Simulation summary

γ-Mg2GeO4, Mg vacancy (VMg) by r2SCAN with HSE06 band edges (remark: further charges may be stable) => emission width at 300 K (electron capture at charge -1) 0.71 eV
trigonal TlSc(SO4)2 (P-3m1) by DFT-r2SCAN => mean Bader basin volume (Tl) 30.5 Å³, mean Bader basin volume (Sc) 8.3 Å³, mean Bader basin volume (S) 3.5 Å³, mean Bader basin volume (O) 16.6 Å³
CsCa(NO2)3 (R3) by DFT-r2SCAN (remark: without LO-TO splitting) => highest zone-center phonon frequency 1380 cm-1
tetragonal Mn3CoNi12 (P4/mmm) by r2SCAN+SOC => magnetic anisotropy constant 0.18 MJ/m³, magnetic anisotropy energy 0.013 meV per magnetic atom, magnetic anisotropy field 0.33 T, magnetic hardness parameter 0.34, bound on the energy product 280 kJ/m³, spin magnetisation 1.40 T
tetragonal ReCu2Zn (P4/mmm) by DFT-r2SCAN (remark: doubtful: it includes the strain energy of another functional's geometry) => formation energy 0.13 eV/atom
trigonal Ni4Ta2O9 (P-3c1) by r2SCAN+U => highest phonon frequency 801 cm-1, mean phonon frequency 356 cm-1, Debye temperature of the mean phonon frequency 683 K, widest phonon gap 0 cm-1, zero point energy 66.2 meV/atom, isochoric specific heat at 298 K 0.388 J/(g K)
orthorhombic CrCoIr2 (Cmcm) by DFT-r2SCAN => interband ε2 (3 eV) 28, interband ε2 (5 eV) 9.4
cubic GdBe13(100) slab (Fm-3c), top layer Gd, then 2 Be by DFT-r2SCAN => work function 2.46 eV
rhombohedral LaAu3F12 (R-3c) by DFT-r2SCAN => volume 16.6 Å³/atom; vs lab value: volume 16.44 Å³/atom (diffraction)
tetragonal VSeCl (I-4m2) by DFT-r2SCAN => formation energy -1.27 eV/atom
monoclinic C6H5Cl2NaO4S (P21/c), C vacancy (VC), Wyckoff position 4e at (0.42, 0.07, 0.75) by DD-RSH-CAM => transition level above valence band (+1/0) 1.22 eV, transition level below conduction band (+1/0) 5.50 eV
amorphous Al-Si-O (cation ratio Al:Si = 57:43) by r2SCAN+rVV10 (remark: a learned potential made the glass) => density 2.696 g/cm³, Young's modulus 101.945 GPa, mean coordination of the cations 4.210, mean bond length 1.723 Å, formation energy -3.068 eV/atom
rhombohedral Ra4CaS5 (R-3m) by r2SCAN+rVV10 => energy above hull 51 meV/atom, cohesive energy 4.71 eV/atom, density 5.57 g/cm³, formation energy with spin-orbit coupling -2.278 eV/atom
tetragonal TiSn2O4 (P42/mbc), Cl-for-O substitution (ClO), Wyckoff site 8h, x = 0.1, y = 0.62, z = 0 by r2SCAN with HSE06 band edges => emission width at 300 K (hole capture at charge 0) 0.47 eV
LaOCl(001) [P4/nmm]/Cu2ZnGeSe4(001) [I-42m] heterojunction by r2SCAN+rVV10 with HSE06 band edges => valence offset (film less substrate) -3.06 eV, conduction offset (film less substrate) 1.74 eV
tetragonal CaGe3 (I4/mmm) by DFT-r2SCAN => superconducting temperature at other mu star (0.10) 8.5 K, superconducting temperature at other mu star (0.16) 5.7 K